First-principles data

With DFT (r2SCAN), we obtain for ZrTa4W3C8 (space group R-3m) an average volume per atom of 11.0 Å^3/atom.
With PET-OMAD-S (machine-learned potential), we obtain for AlB2-type titanium diboride (external pressure of 7.5 GPa) an average volume per atom of 8.1 Å^3/atom. Experimentally, TiB2 (P6/mmm) at ambient pressure has a volume of 8.55 Å³/atom (diffraction).
With Tersoff (force field), we obtain for Ge3Si (space group P-4m2) an average volume per atom of 21.9 Å^3/atom.
With DFT (r2SCAN), we obtain for orthorhombic F6NaTlZn2 (space group Pmc21, #26) an average volume per atom of 13.1 Å^3/atom.
Calculations on LaRu3B2 (space group P6/mmm) with PET-OMAD-S (machine-learned potential) yield an average volume per atom of 13.3 Å^3/atom. In the lab, it shows a volume of 13.63 Å³/atom (diffraction).
Calculations on NaAg3Cl4 (space group Pm-3m) with PBE+D3(BJ) yield an average volume per atom of 21.3 Å^3/atom.
Calculations on Li2GdBiI6 (space group P21/m) with r2SCAN+D4 yield an average volume per atom of 37.0 Å^3/atom.
Calculations on hexagonal CPb2Sn (space group P63mc, #186) with DFT-PBE yield an average volume per atom of 26.5 Å^3/atom.
Calculations on cubic barium (Ba) (space group Im-3m, #229) (external pressure of 1.5 GPa) with revTPSS yield an average volume per atom of 53.5 Å^3/atom. Experiment gives Ba (Im-3m) at ambient pressure a volume of 62.50 Å³/atom (5 K, diffraction).
With DFT-PBEsol, we obtain for Cu3Au-type Cu3Pt an average volume per atom of 12.3 Å^3/atom.
Calculations on tetragonal B2InP3 (space group I-4m2, #119) with DFT-PBEsol yield an average volume per atom of 15.3 Å^3/atom.
With DFT (r2SCAN), we obtain for triclinic CN6O20Pr10Si6 (space group P1, #1) an average volume per atom of 13.8 Å^3/atom.
Calculations on Ta (space group Im-3m) with PET-MAD-S 1.6 (machine-learned potential) yield an average volume per atom of 18.1 Å^3/atom. Measurements on Ta (Im-3m) find a volume of 18.01 Å³/atom (diffraction).
With DFT (r2SCAN), we obtain for InSn2Ta3O10 (space group P4/mmm) an average volume per atom of 14.6 Å^3/atom.
With r2SCAN+rVV10, we obtain for NbS2ICl (space group P-1) an average volume per atom of 25.2 Å^3/atom.
Calculations on naquite (iron monosilicide) (external pressure of 8 GPa) with DFT-PBEsol yield an average volume per atom of 10.4 Å^3/atom.